DFT results

With r²SCAN+rVV10, we obtain for Ce1 I1 Ir1 (space group P-3m1, trigonal) a plasma frequency of 0.74 eV, a rms Fermi velocity of 1.46 ×10⁵ m/s, a resistivity times mean free path of 152 ×10⁻¹⁶ Ω m², a lowest plasma frequency of 0.26 eV, a highest plasma frequency of 0.88 eV and a resistivity times mean free path along best axis of 106 ×10⁻¹⁶ Ω m².

With DFT-PBEsol, we obtain for Ra1 Se2 (space group C2/c, monoclinic) (remark: doubtful) a mean electronic relative permittivity of 8.330 and a long-wavelength refractive index (mean over directions) of 2.886.

Calculations on holes in the valence band of Al2 Ga1 O12 P3 (space group C2, monoclinic) with r²SCAN + SOC (remark: The holes are so heavy that they may hop rather than move in bands, which the calculation assumes) yield a Seebeck coefficient at 900 K (doping 1e+18 per cm³) of 878 μV/K, a Seebeck coefficient at 900 K (doping 1e+19 per cm³) of 680 μV/K, a Seebeck coefficient at 900 K (doping 1e+20 per cm³) of 481 μV/K and a Seebeck coefficient at 900 K (doping 1e+21 per cm³) of 283 μV/K.

Calculations on In6 Mg2 Sn1 (space group P-1, triclinic) with DFT (r2SCAN) yield a unscreened plasma energy of free electrons of 6.45 eV, a least unscreened plasma energy over polarisations of 5.89 eV, a lowest plasmon of 11.47 eV, a plasmonic quality −ε1/ε2 at 633 nm of 1.6, a sunlight absorbed by an opaque piece of 16 % and a daylight through a 10 nm film of 14 %.

Calculations on a Ga-site vacancy (VGa) in β-Ga2O3 (most favourable growth environment for this defect, position 4i, (x, y, z) = (0.09, 0, 0.29)) with r²SCAN with HSE06 band edges (remark: further charges may be stable) yield a formation energy with Fermi level at valence band top (charge -3) of 11.63 eV.

With r²SCAN+rVV10, we obtain for Cd2 F6 Hg1 (01-12) (space group P-3m1, trigonal) a surface energy of 0.67 J/m².

Calculations on Au8 Cu1 Zn2 (space group C2/m, monoclinic) with DFT (r2SCAN) yield a resistivity times mean free path along worst axis of 11.6 ×10⁻¹⁶ Ω m².

With hybrid DFT (HSE06), we obtain for Ag1 F4 H1 (space group Cmcm, orthorhombic) a computed least direct gap of 3.00 eV and a computed band gap with spin-orbit coupling of 2.99 eV.

Calculations on B7 Mg1 (space group Imma, orthorhombic) with DFT (r2SCAN) yield a bulk modulus of 190 GPa.

Calculations on B1 Cu2 In1 S4 (space group I-4, tetragonal) with DFT (r2SCAN) yield a band edge's slope at 300 K (conduction edge at a fixed lattice) of -0.22 meV/K, a band edge's zero point shift (conduction edge at a fixed lattice) of -49 meV and a band edge's shift at 300 K (conduction edge at a fixed lattice) of -91 meV.

With DFT (r2SCAN), we obtain for Zn in place of Si at the interface of GaP on Si(001) (0.84×10¹⁴ per cm²) a segregation energy (from the interior of Si) of -1.34 eV.

Calculations on C26H36Br2N4O6 (space group P-1, triclinic) with hybrid DFT (HSE06) yield a computed band gap of 4.06 eV.

With r²SCAN + SOC, we obtain for holes in BaAg2MgV2O8 (space group P-3) a Seebeck coefficient at 600 K (doping 1e+18 per cm³) of 847 μV/K, a Seebeck coefficient at 600 K (doping 1e+19 per cm³) of 648 μV/K, a Seebeck coefficient at 600 K (doping 1e+20 per cm³) of 450 μV/K and a Seebeck coefficient at 600 K (doping 1e+21 per cm³) of 250 μV/K.

With r²SCAN and HSE06, we obtain for Ca3Fe2N4 (space group Imm2) an elastic constant (C44) of 31.8 GPa, an elastic constant (C55) of 20.9 GPa and an elastic constant (C66) of 33.8 GPa.

With r²SCAN+rVV10 shifted to the HSE06 gap, we obtain for C9H14O3 (space group P-1, triclinic) an onset of direct absorption at 1 per μm of 4.62 eV, a computed onset above band gap of 0.03 eV, an onset of direct absorption at 10 per μm of 4.68 eV, a direct absorption at 589 nm of 0.00 per μm and an efficiency of an ideal solar cell 0.5 μm thick by direct absorption of 0.0 %.

Calculations on conduction electrons in Ba1 O6 Te1 Zr1 (space group P-31c, trigonal) with r²SCAN + SOC yield a highest power factor over relaxation time (300 K) of 6.6 ×10¹⁰ W/(m K² s), a highest power factor over relaxation time (600 K) of 16 ×10¹⁰ W/(m K² s) and a highest power factor over relaxation time (900 K) of 24 ×10¹⁰ W/(m K² s).

Calculations on ordered Ba0.5Ca0.5Te2 (space group P4/nbm, tetragonal) with r²SCAN+rVV10 yield an electron density of states mass of 2.2 m_e, an effective density of conduction states at 300 K of 8.4e+19 per cm³, a distance to the next conduction band of 0.11 eV, a hole mass of 0.38 m_e, a hole density of states mass of 0.49 m_e and an effective density of valence states at 300 K of 8.5e+18 per cm³.

With r²SCAN shifted to the HSE06 gap, we obtain for Mn1 O6 Pt1 Sr1 (space group P312, trigonal) an onset of direct absorption at 10 per μm of 1.28 eV and an efficiency of an ideal solar cell 0.5 μm thick by direct absorption of 28.4 %.

Calculations on Ag1 Co1 Ti4 (space group P4/mmm, tetragonal) with DFT-PBEsol yield a density of states within about 0.2 eV of the Fermi level of 0.674 states/eV per atom, a spin polarisation near the Fermi level of -1.34 %, a largest spin moment on one atom of 0.430 μB, a magnetocrystalline anisotropy (positive for an easy axis) of -0.001 meV/atom, a magnetocrystalline anisotropy per volume (positive for an easy axis) of -0.008 MJ/m³ and an orbital moment of the most magnetic element of 0.015 μB.

Calculations on TlSrAsO4 (space group P212121) with an estimate of Ce³⁺'s light (PBEsol ΔSCF and a learned potential's force constants) yield an estimated Stokes shift of Ce³⁺ of 0.33 eV and an estimated width of each of Ce³⁺'s two emission bands at 300 K of 235 meV.

With DFT-PBEsol, we obtain for O4 Ti1 V1 (space group Pmc21, orthorhombic) (using the NbVO4 cell parameters) a density of states within about 0.4 eV of the Fermi level of 0.370 states/eV per atom, a spin polarisation near the Fermi level of 88.99 %, a shear modulus (Hill average) of 48.17 GPa, a Young's modulus (Hill average) of 117.3 GPa, a largest spin moment on one atom of 0.802 μB and a Poisson's ratio (Hill average) of 0.217.

With DFT (r2SCAN), we obtain for Au1 Fe4 Pt5 (space group P4/mmm, tetragonal) a shear modulus of 66.5 GPa, a Young's modulus of 180 GPa, a Poisson ratio of 0.36, a density of 16.1 g/cm³, a hydrostatic bulk modulus of 210 GPa and a universal anisotropy index of 0.68.

With DFT (r2SCAN), we obtain for K4NpF10 (space group I4/m) a states at Fermi level with spin-orbit coupling of 0.49 per eV per atom.

With DFT-PBEsol, we obtain for TiZnPb2 (space group P4/mmm) a density of states within about 0.2 eV of the Fermi level of 0.667 states/eV per atom, a shear modulus (Hill average) of 19.99 GPa, a Young's modulus (Hill average) of 54.95 GPa, an elastic constant C11 of 107.5 GPa, an elastic constant C12 of 44.66 GPa and an elastic constant C13 of 59.25 GPa.

Calculations on La1 Mg2 Ni1 (space group Cmcm, orthorhombic) with DFT (r2SCAN) yield a bulk modulus of 53 GPa.

With r²SCAN with HSE06 band edges, we obtain for a PdGa5/AlGaN2(0001) Schottky junction (remark: this method failed its lab check) an electron barrier of 1.73 eV and a hole barrier of 2.45 eV.

Calculations on As1 Ca4 O1 Sb1 (space group I4mm, tetragonal) (ε_biax = +1.6% in the (100) plane, all other strains zero) with DFT-PBEsol yield a lowest optical phonon at the zone centre (negative if imaginary) of 84.39 cm⁻¹.

Calculations on CaInVF6 (space group P312) (-1.5% uniaxial strain along [0001]) with HSEsol yield a lowest optical phonon at the zone centre (negative if imaginary) of 54.14 cm⁻¹.

With DFT (r2SCAN), we obtain for Be1 C2 Th2 (space group I4/mmm, tetragonal) a plasma frequency of 5.16 eV, a rms Fermi velocity of 5.89 ×10⁵ m/s, a resistivity times mean free path of 11.7 ×10⁻¹⁶ Ω m², a lowest plasma frequency of 4.56 eV, a highest plasma frequency of 6.19 eV and a resistivity times mean free path along best axis of 7.99 ×10⁻¹⁶ Ω m².

Calculations on As3 Sn1 Zn2 (space group Cc, monoclinic) with SOGGA11 yield a density of states within about 0.4 eV of the Fermi level of 0.382 states/eV per atom.

Calculations on Ga1 Ir2 O6 (space group P321, trigonal) with DFT (r2SCAN) yield a states at the Fermi level per eV per atom of its element (Ga 4s) of 0.010, a states at the Fermi level per eV per atom of its element (Ga 4p) of 0.024, a states at the Fermi level per eV per atom of its element (Ir 5d) of 1.08 and a states at the Fermi level per eV per atom of its element (O 2p) of 0.32.

Calculations on BaMg4Ga2Pb (space group P4/mmm) with PET-OMAD-S (machine-learned potential) yield a lowest optical phonon at the zone centre (negative if imaginary) of 62.53 cm⁻¹.